{"compound": "monazite-type BiPO4", "system": "temperature: 300, mass of: Bi, mass: 88.9", "method": "Boltzmann equation in r²SCAN, with Bi's mass set to 88.9", "share of the lattice thermal conductivity that is tunnelling between modes at 300 K by the Boltzmann equation in r2SCAN, with one element's mass changed [%]": 32.29, "share of the heat-carrying phonons' scattering that is by four-phonon collisions at 300 K by the Boltzmann equation in r2SCAN, with one element's mass changed [%]": 11.9, "free path beyond which half of the heat is carried at 300 K by the Boltzmann equation in r2SCAN, with one element's mass changed [nm]": 3.6, "lattice thermal conductivity along a at 300 K by the Boltzmann equation in r2SCAN, with one element's mass changed [W/(m K)]": 2.02, "lattice thermal conductivity along b at 300 K by the Boltzmann equation in r2SCAN, with one element's mass changed [W/(m K)]": 1.58, "lattice thermal conductivity along c at 300 K by the Boltzmann equation in r2SCAN, with one element's mass changed [W/(m K)]": 1.82}
{"compound": "ZrSiS", "space_group": "P4/nmm", "observed": "bulk modulus 141 GPa (tetragonal PbFCl-type, high-pressure synchrotron XRD)", "method": "r2SCAN meta-GGA", "bulk modulus [GPa]": 134}
{"compound": "CaIrPtO6", "space_group": "No. 149", "method": "PET-OMat-S (machine-learned potential)", "lowest optical phonon at the zone centre (negative if imaginary) [cm⁻¹]": 158.7}
{"compound": "Ti6ZnSb2", "space_group": "No. 189", "method": "r2SCAN meta-GGA", "remark": "metallic, and in good metals electrons carry most of the heat", "electronic thermal conductivity by Wiedemann Franz at 300 K [W/(m K)]": 14, "bulk over shear modulus": 1.90, "longitudinal sound speed [km/s]": 5.82, "transverse sound speed [km/s]": 3.23, "mean sound speed [km/s]": 3.60, "Debye temperature [K]": 409, "minimum lattice thermal conductivity [W/(m K)]": 1.0}
{"compound": "C2H8N2", "space_group": "No. 14", "system": "pressurized to 1 GPa", "method": "TASK", "electron effective mass [electron masses]": 0.63}
{"compound": "Ti3WC4", "space_group": "No. 194", "method": "r2SCAN meta-GGA", "volume [Å³ per atom]": 10.1}
{"compound": "Sc4HfTiIn6", "space_group": "No. 139", "method": "N12", "calculated band gap [eV]": 0.00}
{"compound": "LaPd2P2", "space_group": "I4/mmm", "method": "r2SCAN meta-GGA", "mean Bader basin volume (La) [Å³]": 20.0, "mean Bader basin volume (Pd) [Å³]": 17.0, "mean Bader basin volume (P) [Å³]": 17.1}